Formula  Space group  Case  Theory  Remark  Average volume per atom [Å^3/atom]  lab value
C10H4Cl2N4S4  P21/c  -  PET-OMat-S+D3(BJ) (machine-learned potential)  -  13.9  volume 14.43 Å³/atom (293 K, diffraction)
CaIn3Pd4  Im-3m  -  mBEEF  -  18.2  -
Hf2Au6Zn  C2/m  -  DFT (r2SCAN)  -  17.9  -
cubic LaCeMn₂Al₆  Fm-3m  -  DFT (PBEsol)  -  19.0  -
tetragonal CeGeSi  I4₁md  -  DFT (r2SCAN)  -  21.8  -
YNbN2  P63/mmc  -  mBEEF  -  12.1  -
orthorhombic Na₃Eu(CO₃)₃  Ama2  -  DFT (r2SCAN)  -  12.2  volume 12.24 Å³/atom (diffraction)
tetragonal Hf₂Pd  I4/mmm  -  DFT (r2SCAN)  -  19.3  volume 19.48 Å³/atom (diffraction)
Ir5Ga4Al  P4/mmm  -  DFT (r2SCAN)  -  13.8  -
tetragonal Sc₄ZrAg₅  P4/mmm  -  DFT (PBEsol)  -  19.4  -
tetragonal Ti₃Cu₂Zn  P4/mmm  -  hybrid DFT (HSE06)  doubtful  15.0  -
tetragonal Hf₂B  I4/mcm  -  DFT (r2SCAN)  -  15.8  -
LaZrIr  P4/nmm  -  r2SCAN+D4  -  24.6  -
monoclinic Ba₂ErNpS₆  P2₁/c  -  r2SCAN+rVV10  -  26.8  -
rhombohedral Ti₂GaC  R3m  -  rMS-RPBEl  -  13.8  -
HgTl2SnI4  C2/m  -  DFT (r2SCAN)  -  39.8  -
cubic TiFeNiAl  F-43m  -  DFT (r2SCAN)  -  12.5  -
orthorhombic AgSeO₄  Pnma  -  DFT (r2SCAN)  -  14.8  -
orthorhombic MgTe₂  Pnnm  -  DFT (LDA)  -  28.8  MgTe2 (Pa-3): volume 28.89 Å³/atom (diffraction)
monoclinic Fe₁₀CoPd  C2/m  -  DFT (r2SCAN)  -  12.1  -
triclinic Nb₂O₅  P1  -  DFT (r2SCAN)  -  14.2  Nb2O5 (C2/c): volume 11.91 Å³/atom (diffraction)
tetragonal LaCuAl₂Ga  I4mm  -3% (001) biaxial strain  rMS-RPBEl  -  18.8  -
monoclinic Cu₂GeS₃  -  +1.5% (001) biaxial strain  r2SCAN+D3(BJ)-ATM  -  18.4  -
orthorhombic In₅N₂PAs₂  Imm2  -  DFT (PBEsol)  -  21.7  -
NaLi2VF6  R3  -  r2SCAN+U  -  10.9  -
hexagonal NiGe  P6/mmm  -  DFT (PBEsol)  -  13.8  NiGe (Pnma): volume 13.40 Å³/atom (diffraction)
rhombohedral ordered PbS₀.₂₅Te₀.₇₅  R-3m  -  GFN1-xTB (tight binding)  -  28.2  -
Rb2NiTeO6  P-3m1  -  B3LYP  -  17.6  -
tetragonal Ca₅Ga  P4/mmm  -  DFT (r2SCAN)  -  36.4  -
monoclinic Mg₃V₂O₈  C2/m  -  DFT (r2SCAN)  -  10.9  -
Fe0.233Ni0.767B  Cmcm  random alloy  DFT (r2SCAN)  -  7.9  -
Sc4RuCo  I422  -  PET-OMat-S (machine-learned potential)  -  19.4  -